Experimental results

NbAs (tetragonal, I41md, Z = 4, powder, 300 K, synchrotron XRD) was studied experimentally, and its unit cell volume equals 139.4 Å³.